First-principles data

compound, space group, system, method, volume [Å³ per atom], measured
Mg2MnO5B, Pbam, -, r²SCAN+U, 9.5, -
AlAg6Mg, P4/mmm, -, PET-MAD-S 1.6 (machine-learned potential), 17.2, -
CaMnSi2O6, C2/c, -, r²SCAN+U, 11.6, volume 11.65 Å³/atom (diffraction)
TcNiO2, C2/m, -, r²SCAN+U, 11.1, -
CdBAsO5, P3121, -, MACE-MPA-0 (machine-learned potential), 11.7, -
VIn4Cl6, P4/mnc, -, r²SCAN+U+rVV10, 26.9, -
SrCo2F6, P-31m, -, r²SCAN+U, 14.3, -
Al9CuRu2, P-3m1, -, r²SCAN-L, 14.2, -
InRhF6, R-3, -, mBEEF, 13.5, -
W3V2, P-1, -, DFT-r2SCAN, 14.8, -
MoGaAl, P1, -, DFT-r2SCAN, 15.1, -
NbScO3, P1, -, DFT-r2SCAN, 11.6, -
CaAsO2Cl, P21/m, -, SevenNet-0 (machine-learned potential), 18.6, -
In6Hf, Fm-3m, -, DFT-PBEsol, 24.5, -
Ge(Se0.375S0.625)2, Fdd2, configurationally random alloy, r²SCAN+rVV10, 26.8, -
Ni3Au2AgBi2, Amm2, -, DFT-r2SCAN, 18.0, -